Computed values

alpha-Fe2O3 [R-3c]; r²SCAN+U; ρ 5.23 g/cm3; formation energy with respect to competing phases -115 meV per atom [measured: density 5.2 g/cm³ (hematite, 298 K)]
LiGaSiTe₄ [I4̄]; HSE06; calculated direct band gap 2.51 eV
Ba₄CaCdBi₄ [I222]; HSE06; calculated direct band gap 1.05 eV
LiPt [P-6m2]; LDA; average Fermi velocity 8.938 10⁵ m/s
HfRhGe [P-62m]; linear response in r²SCAN; electron-phonon coupling constant λ (r2SCAN) 0.72 [measured: electron–phonon coupling constant 0.49 (single crystal, by McMillan's formula, McMillan formula from measured Tc and Debye temperature)]
LiSrAuSnP [P4/nmm]; phonons alone in r²SCAN, at 300 K; mean free path of conduction electrons at room temperature with the r2SCAN meta-GGA 11.0 nm
1T-TaSe2 [P-3m1]; r²SCAN+rVV10; interlayer slip barrier per unit area 2.40 meV Å⁻²
NiTcF₆ [I4/m]; r²SCAN+U; ρ 3.92 g/cm3; formation energy with respect to competing phases 25 meV per atom
B2 LuAu [Pm3̄m], (001) in-plane biaxial strain of +1.5%; PBEsol; volume 21.4 Å³ per atom [measured: unstrained LuAu (Pm-3m): volume 21.35 Å³/atom (diffraction)]
4H-SiC with aluminum doping of 10^19.7 cm⁻³ for a growth temperature of 2000 °C and an anion share of 0.8; HSE06 defect energies in mass action; log10 of the free hole concentration p in cm⁻³ 18.53; μ − μ_sat -0.285 eV
Gd(OH)S·H₂O [Cm]; r²SCAN+rVV10; largest atomic magnetic moment 6.89 μ_B; magnetisation μ0M 0.00 T; energy of the lowest non-ferromagnetic order relative to the ferromagnetic state -2 meV per magnetic atom
Cs₃Pb₂F₇ [Cmc2₁]; HSE06; calculated band gap 5.05 eV
CeNiAl [P6̄2m]; phonons alone in r²SCAN, at 300 K; mean free path of conduction electrons at room temperature with the r2SCAN meta-GGA 4.2 nm
ErAgW2O8 [C2/m]; HSE06; volume 12.6 Å³ per atom [measured: volume 12.60 Å³/atom (diffraction)]
Na₃Hg [P6₃/mmc]; r²SCAN+rVV10; majority-minus-minority spin polarisation of the current 0.0 %; root mean square Fermi velocity 7.47 10⁵ m/s; ħω_p (minimum over directions) 4.38 eV; resistivity–mean free path product 19.3 10⁻¹⁶ Ω m²; minimum ρλ over the transport axes 18.3 10⁻¹⁶ Ω m²; ρ0λ along the worst transport axis 19.8 10⁻¹⁶ Ω m²
TeBr₂Cl₂ [P2/c]; r²SCAN+rVV10; calculated band gap 2.60 eV
VNbCN [P3m1]; rev-vdW-DF2; density of states N(E) averaged over approximately EF ± 0.4 eV 0.506 states/eV per atom
NaLaSn2S6 [P4/mmm]; PBEsol; ρ 4.043 g/cm3; average nearest-neighbor distance 2.682 Å; lattice parameter a 4.863 Å; c 10.28 Å; mean bond length between the Na site and its 4 nearest neighbours 3.438 Å
CaEu₂F₆ [P6̄2m]; r²SCAN; ρ 6.21 g/cm3; formation energy with respect to competing phases 18 meV per atom; cohesive energy Ec 5.43 eV atom⁻¹
PCl3 [Pnma]; r²SCAN+D4; calculated direct band gap 4.21 eV
Sr₂ScVO₆ [C2/m]; r²SCAN; volume 12.2 Å³ per atom
cubic CdS [F4̄3m], (111) in-plane biaxial strain of -0.75%; PBEsol; directionally averaged hole effective mass (harmonic mean) 0.269 mₑ; Voigt–Reuss–Hill shear modulus 17.14 GPa; aggregate Young's modulus Y (VRH) 47.18 GPa; strain energy 0.886 meV per atom; direction-averaged in-plane stress σip (positive for tension) -0.730 GPa [measured: unstrained CdS (hexagonal, P63mc): shear modulus 15 GPa (293 K, polycrystal average from single-crystal data), Young's modulus 42 GPa (293 K, polycrystal average from single-crystal data); unstrained CdS (phase not stated): hole mass 0.8 m_e (weighted average)]
Cs2Po [Fm-3m]; HSE06; calculated band gap 2.18 eV
PdBi [P6₃/mmc]; PBEsol; wavenumber of the lowest-lying optical phonon at the Brillouin zone centre (negative if imaginary) 91.64 1/cm
Hg₃OCl [I2₁3]; r²SCAN+rVV10; ρ 9.64 g/cm3; formation energy with respect to competing phases 150 meV per atom; cohesive energy Ec 1.62 eV atom⁻¹ [measured: Hg3OCl (poyarkovite, C2/c): density 9.5 g/cm³ (natural mineral specimen, specific gravity)]
La₃Sn [Pm3̄m], element: La; PBE; principal component of the electric field gradient at the lanthanum nucleus 12.40 10²¹ V/m²; field-gradient asymmetry (Vxx − Vyy)/Vzz at the La nucleus 0.00; lanthanum-139 nuclear quadrupole coupling constant 61.75 MHz; ¹³⁹La ν_NQR (highest transition) 13.23 MHz
HAsO3 [P1]; r²SCAN; calculated direct band gap 3.59 eV
cubic perovskite AgMgF3 [Pm-3m]; r²SCAN with independent particles and HSE06's gap, at 589 nm; birefringence at 589 nm (if below the direct band gap) 0.000; refractive index at 589 nm (for photon energies below the direct gap) 1.58
body-centered cubic Nb, (001) in-plane biaxial strain of +0.75%; PBE; ab-plane ρ × λ 3.878 10⁻¹⁶ Ω m²; (ρλ)_c 3.802 10⁻¹⁶ Ω m²
BaZn₂As₂ [P3̄m1]; r²SCAN+rVV10; ρ 5.85 g/cm3; formation energy with respect to competing phases 46 meV per atom; cohesive energy Ec 3.14 eV atom⁻¹
Na3LuSnO5 [C2/m]; HSE06; calculated band gap 4.47 eV
YAlI [P3̄m1]; isotropic Eliashberg theory in PBEsol; superconducting critical temperature Tc from the isotropic Eliashberg equations 0.0 K